First-principles data

C–Ge center in AlN; VASP (PBE+U); energy of the defect level above the VB edge: 0.7850 eV; hole capture barrier height: 0.0483 eV; log₁₀ C_p: -7.60 cm³/s; DLTS peak temperature T_m: 399 K
hexagonal close-packed zinc metal, +1.5% biaxial strain in the (11-20) plane; DFT-PBEsol; bulk resistivity at room temperature: 8 μΩ-cm; vs measured: unstrained Zn (hcp, P63/mmc): resistivity = 5.92 μΩ cm (293 K)
gamma titanium monoaluminide, at 6 GPa; PET-OMat-S (machine-learned potential); minimum optical phonon frequency ω_min at the Γ point (imaginary modes negative): 290.5 cm-1
table salt; DFT-HSE06; calculated energy gap: 6.6 eV; vs measured: band gap = 8.97 eV
Cu2PbSiS4 (#40); DFT-r2SCAN; mass density: 5.05 g cm⁻³; formation energy with respect to competing phases: 20 meV per atom; E_coh: 3.96 eV atom⁻¹; vs measured: Cu2PbSiS4 (α, trigonal): density = 5.0664 g/cm³ (calculated from X-ray cell)
breithauptite (NiSb) (P63/mmc), +3% uniaxial strain along [0001]; SevenNet-l3i5 (machine-learned potential); minimum optical phonon frequency ω_min at the Γ point (imaginary modes negative): 111.0 cm-1
Al2NP (#166); DFT-PBEsol; bulk modulus B_0: 151 GPa
Na3HfF7 (Fmm2); DFT-HSE06; calculated E_g^dir: 8.56 eV; mass density: 4.12 g cm⁻³; formation energy with respect to competing phases: 15 meV per atom
β-cobalt monoaluminide; DFT-PBEsol; bulk resistivity at room temperature: 4 μΩ-cm; vs measured: resistivity = 14 μΩ cm (295 K)
ZnNaAs (#129); DFT-PBE; mass density: 4.33 g cm⁻³; E_coh: 2.14 eV atom⁻¹
palladium(II) selenite (#11); Boltzmann equation in r²SCAN+rVV10; lattice thermal conductivity (κ_xx + κ_yy + κ_zz)/3 at 300 K (r2SCAN, BTE): 8.42 W/m·K; lowest directional κ_L at 300 K (r2SCAN, phonon BTE): 3.30 W/m·K; relative coherence contribution to the lattice thermal conductivity at 300 K (BTE, r2SCAN): 1 %
Sr2N (R-3m); DFT-PBEsol; average volume per atom: 29 Å³/atom
rock-salt barium sulphide (#225), -1% biaxial strain in the (001) plane; PBEsol on HSE06 bands + spin-orbit coupling; one-third of the trace of the electron mobility tensor at 300 K: 43.28 cm²/(V s); average electron mobility in the strained plane at 300 K: 43.39 cm²/(V s); out-of-plane electron mobility at 300 K under in-plane strain: 43.07 cm²/(V s)
Cu2TaHf (#187); DFT-r2SCAN; in-plane ρλ product: 9.262 10⁻¹⁶ Ω m²; ρ × λ parallel to the c axis: 11.65 10⁻¹⁶ Ω m²
AlNi6MnH2 (#225); DFT-r2SCAN; average volume per atom: 9 Å³/atom
Co3Ca5O8 (#22); r²SCAN+U; E_form: -2.5 eV atom⁻¹
A15 V3Sb; DFT-PBEsol; v_L (polycrystal): 6.261 km s⁻¹; shear sound speed (polycrystalline): 3.348 km s⁻¹; Debye temperature from elastic constants: 456.8 K
L12 lanthanum tristannide; PET-OMAD-S (machine-learned potential) (remark: without LO-TO splitting); ω_max(Γ): 139 cm-1
V4B5C (#63); DFT-r2SCAN; mass density: 5.42 g cm⁻³; formation energy with respect to competing phases: 26 meV per atom; E_coh: 6.50 eV atom⁻¹; density of states at the Fermi level: 0.39 per eV per atom
RhRbH3 (#221); DFT-r2SCAN; average volume per atom: 11 Å³/atom
MnCoMgF6 (#102); r²SCAN+U; E_form: -3.0 eV atom⁻¹
TiHf2C2N (#156); DFT-r2SCAN; minimum optical phonon frequency ω_min at the Γ point (imaginary modes negative): 113.0 cm-1
InAlP2 (P-4m2); DFT-PBEsol; mass density: 3.719 g cm⁻³; average nearest-neighbour interatomic distance: 2.420 angstrom; lattice constant a: 4.007 angstrom; cell length c: 5.666 angstrom; mean distance between the indium site and the 4 closest atoms: 2.527 angstrom
theta-tantalum mononitride; DFT-r2SCAN; average volume per atom: 11 Å³/atom; vs measured: volume = 10.78 Å³/atom (diffraction)